DFT results

Hf3Pd (Cmcm) / r2SCAN meta-GGA / distance to the convex hull: 59 meV/atom / E$_{coh}$: 6.12 eV per atom / density of states at the Fermi energy: 0.91 per eV per atom / bare Sommerfeld coefficient: 8.60 mJ/(mol K²) / crystallographic density D$_{x}$: 13.02 g/cm^3 / formation energy E$_{f}$ calculated with spin–orbit coupling (SOC): -0.328 eV per atom
cubic Ti$_{3}$Ni$_{3}$N (Fd$\bar{3}$m) / r2SCAN meta-GGA / distance to the convex hull: 33 meV/atom / E$_{coh}$: 5.55 eV per atom / density of states at the Fermi energy: 0.59 per eV per atom / bare Sommerfeld coefficient: 9.66 mJ/(mol K²) / crystallographic density D$_{x}$: 6.74 g/cm^3
rhombohedral Y$_{2}$Rh$_{3}$Au (R$\bar{3}$m) / r2SCAN meta-GGA / distance to the convex hull: 84 meV/atom / E$_{coh}$: 5.39 eV per atom / density of states at the Fermi energy: 0.76 per eV per atom / bare Sommerfeld coefficient: 10.74 mJ/(mol K²) / crystallographic density D$_{x}$: 10.36 g/cm^3 / formation energy E$_{f}$ calculated with spin–orbit coupling (SOC): -0.744 eV per atom
monoclinic Y$_{6}$ScIn$_{3}$ (P2$_{1}$/m) / r2SCAN meta-GGA / distance to the convex hull: 76 meV/atom / E$_{coh}$: 3.97 eV per atom / density of states at the Fermi energy: 0.62 per eV per atom / bare Sommerfeld coefficient: 14.5 mJ/(mol K²) / crystallographic density D$_{x}$: 5.35 g/cm^3
orthorhombic CaMg$_{2}$Ga (Cmcm) / r2SCAN meta-GGA / distance to the convex hull: 0.0 meV/atom / E$_{coh}$: 2.39 eV per atom / density of states at the Fermi energy: 0.48 per eV per atom / bare Sommerfeld coefficient: 4.52 mJ/(mol K²) / crystallographic density D$_{x}$: 2.72 g/cm^3
amorphous LaAlO3 / r²SCAN+rVV10 (remark: a learned potential made the glass) / S$_{vib}$(300 K): 2.45 k_B per atom / zero-point energy: 69.8 meV/atom
Ru2ZrGa (Fm-3m) / r2SCAN meta-GGA / distance to the convex hull: 5 meV/atom / E$_{coh}$: 5.88 eV per atom / density of states at the Fermi energy: 0.89 per eV per atom / bare Sommerfeld coefficient: 8.44 mJ/(mol K²) / crystallographic density D$_{x}$: 9.83 g/cm^3
tetragonal YFe$_{2}$ (I4$_{1}$/amd) / r2SCAN meta-GGA / distance to the convex hull: 55 meV/atom / E$_{coh}$: 4.44 eV per atom / density of states at the Fermi energy: 0.74 per eV per atom / bare Sommerfeld coefficient: 5.25 mJ/(mol K²) / crystallographic density D$_{x}$: 6.68 g/cm^3
orthorhombic Zr$_{2}$TaNbGe$_{2}$ (Immm) / PBEsol+DMFT / coefficient of the T-linear term in the electronic heat capacity: 6.858 mJ/(mol K²)
monoclinic ordered GaP$_{0.5}$Sb$_{0.5}$ (C2/m) / DFT (PBEsol) / wavenumber of the lowest-lying optical phonon at the Brillouin zone centre (negative if imaginary): 68.74 cm⁻¹ / isotropically averaged linear thermal expansion coefficient (TEC) at 300 K: 20.50 ppm/K / Grüneisen parameter at 300 K: 2.266 / molar heat capacity at constant pressure and 300 K: 50.48 J/(mol K) / entropy S at T = 298.15 K: 81.62 J/(mol K)
ZnAlON (P3m1) / r²SCAN, harmonic / ratio of the frequencies just above and just below the lowest phonon gap in r2SCAN (1 for a gapless spectrum): 1.04 / r2SCAN zero-point vibrational energy: 79.6 meV/atom / vibrational contribution to the entropy at 298 K using the r²SCAN functional: 62.4 J/(mol K)
chalcopyrite copper gallium sulfide (CuGaS2) (I$\bar{4}$2d), temperature: 300 / PET-OMat, anharmonic (SCPH), at 300 K, on a structure that the potential relaxed and DFT didn't / volume at 300 K from SCPH with a machine-learned potential: 19.32 Å³/atom / vibrational entropy at 300 K from SCPH with a machine-learning potential: 122.4 J/(mol K); vs experiment: volume 18.72 Å³/atom (diffraction)
monoclinic YCu$_{2}$O$_{4}$ (C2/c) / r2SCAN meta-GGA / C$_{V}$,m at 50 K: 15.4 J/(mol K) / C$_{V}$,m at 100 K: 51.1 J/(mol K) / C$_{V}$,m at 200 K: 106.4 J/(mol K) / C$_{V}$,m at 298 K: 135.1 J/(mol K) / C$_{V}$,m at 600 K: 162.4 J/(mol K) / C$_{V}$,m at 1000 K: 170.1 J/(mol K)
Ca2Pd6As (R-3m) / r2SCAN meta-GGA / distance to the convex hull: 0.0 meV/atom / E$_{coh}$: 4.23 eV per atom / density of states at the Fermi energy: 0.27 per eV per atom / bare Sommerfeld coefficient: 5.67 mJ/(mol K²) / crystallographic density D$_{x}$: 8.14 g/cm^3
hexagonal ZrNi$_{2}$Ge (P6$_{3}$/mmc) / PBEsol+DMFT / coefficient of the T-linear term in the electronic heat capacity: 9.568 mJ/(mol K²)
tetragonal V$_{7}$Au (I4/mmm) / r2SCAN meta-GGA / distance to the convex hull: 21 meV/atom / E$_{coh}$: 4.57 eV per atom / density of states at the Fermi energy: 0.68 per eV per atom / bare Sommerfeld coefficient: 12.88 mJ/(mol K²) / crystallographic density D$_{x}$: 8.42 g/cm^3 / formation energy E$_{f}$ calculated with spin–orbit coupling (SOC): -0.070 eV per atom
trigonal CoAu$_{2}$In$_{2}$ (P3m1) / PBEsol+DMFT / coefficient of the T-linear term in the electronic heat capacity: 16.340 mJ/(mol K²)
Ti3ZnO (P63/mmc) / PBEsol+DMFT / coefficient of the T-linear term in the electronic heat capacity: 14.305 mJ/(mol K²)
hexagonal GaNbS$_{2}$ (P$\bar{6}$m2) / r2SCAN meta-GGA / distance to the convex hull: 137 meV/atom / E$_{coh}$: 4.70 eV per atom / density of states at the Fermi energy: 0.33 per eV per atom / bare Sommerfeld coefficient: 3.08 mJ/(mol K²) / crystallographic density D$_{x}$: 4.79 g/cm^3
orthorhombic Ta$_{6}$VRu$_{5}$ (Cmmm) / r2SCAN meta-GGA / distance to the convex hull: 25 meV/atom / E$_{coh}$: 7.38 eV per atom / density of states at the Fermi energy: 0.66 per eV per atom / bare Sommerfeld coefficient: 18.7 mJ/(mol K²) / crystallographic density D$_{x}$: 14.56 g/cm^3 / formation energy E$_{f}$ calculated with spin–orbit coupling (SOC): -0.397 eV per atom
cubic Mn$_{7}$Ni$_{4}$Al$_{5}$ (P$\bar{4}$3m) / r²SCAN, quasi-harmonic to first order, at constant pressure, with the electrons' part, if any / constant-pressure heat capacity C$_{p}$ at 300 K computed with the r2SCAN functional: 378 J/(mol K)
cubic MoFe$_{2}$Al (Fm$\bar{3}$m), (110) facet, slab thickness = 4.1 Å / PBEsol+DMFT (remark: not the ground state) / coefficient of the T-linear term in the electronic heat capacity: 15.484 mJ/(mol K²)
tetragonal Ta$_{5}$Nb$_{4}$Mo (P4/mmm) / r2SCAN meta-GGA / distance to the convex hull: 20 meV/atom / E$_{coh}$: 7.15 eV per atom / density of states at the Fermi energy: 1.25 per eV per atom / bare Sommerfeld coefficient: 29.5 mJ/(mol K²) / crystallographic density D$_{x}$: 12.84 g/cm^3 / formation energy E$_{f}$ calculated with spin–orbit coupling (SOC): -0.036 eV per atom
vacancy-ordered double perovskite cesium tellurium bromide (Cs2TeBr6) / r²SCAN+rVV10 / C$_{V}$,m at 50 K: 144.0 J/(mol K) / C$_{V}$,m at 100 K: 193.5 J/(mol K) / C$_{V}$,m at 200 K: 215.1 J/(mol K) / C$_{V}$,m at 298 K: 220.5 J/(mol K) / C$_{V}$,m at 600 K: 223.2 J/(mol K) / C$_{V}$,m at 1000 K: 224.1 J/(mol K)
monoclinic Mn$_{2}$HfSe$_{6}$ (C2/m) / r²SCAN+rVV10 / vibrational entropy at 50 K: 36.9 J/(mol K) / vibrational entropy at 100 K: 112.5 J/(mol K) / vibrational entropy at 200 K: 234.9 J/(mol K) / vibrational entropy at 298 K: 317.7 J/(mol K) / vibrational entropy at 600 K: 469.8 J/(mol K) / vibrational entropy at 1000 K: 584.1 J/(mol K)
trigonal TaW$_{4}$Mo (P$\bar{3}$m1) / PBEsol+DMFT / coefficient of the T-linear term in the electronic heat capacity: 5.616 mJ/(mol K²)
tetragonal Zr$_{2}$SiP$_{3}$ (P$\bar{4}$m2) / r2SCAN meta-GGA / distance to the convex hull: 105 meV/atom / E$_{coh}$: 5.36 eV per atom / density of states at the Fermi energy: 0.27 per eV per atom / bare Sommerfeld coefficient: 3.78 mJ/(mol K²) / crystallographic density D$_{x}$: 4.97 g/cm^3
monoclinic MoP$_{2}$ (molybdenum diphosphide) (C2/m) / PBEsol+DMFT / coefficient of the T-linear term in the electronic heat capacity: 1.785 mJ/(mol K²)
tetragonal CaCu$_{2}$GaS$_{4}$ (I$\bar{4}$2m) / r2SCAN meta-GGA / distance to the convex hull: 97 meV/atom / E$_{coh}$: 4.02 eV per atom / density of states at the Fermi energy: 0.31 per eV per atom / bare Sommerfeld coefficient: 5.92 mJ/(mol K²) / crystallographic density D$_{x}$: 4.03 g/cm^3
Pd13Pt3 (Amm2) / r2SCAN meta-GGA / distance to the convex hull: 4 meV/atom / E$_{coh}$: 4.41 eV per atom / density of states at the Fermi energy: 1.37 per eV per atom / bare Sommerfeld coefficient: 51.8 mJ/(mol K²) / crystallographic density D$_{x}$: 13.6 g/cm^3 / formation energy E$_{f}$ calculated with spin–orbit coupling (SOC): -0.020 eV per atom
hexagonal Zr$_{2}$S (P6$_{3}$/mmc) / r2SCAN meta-GGA / distance to the convex hull: 21 meV/atom / E$_{coh}$: 6.01 eV per atom / density of states at the Fermi energy: 0.36 per eV per atom / bare Sommerfeld coefficient: 2.58 mJ/(mol K²) / crystallographic density D$_{x}$: 5.81 g/cm^3
cubic CaScMg$_{4}$ (F$\bar{4}$3m) / r2SCAN meta-GGA / distance to the convex hull: 55 meV/atom / E$_{coh}$: 2.19 eV per atom / density of states at the Fermi energy: 0.72 per eV per atom / bare Sommerfeld coefficient: 10.14 mJ/(mol K²) / crystallographic density D$_{x}$: 1.97 g/cm^3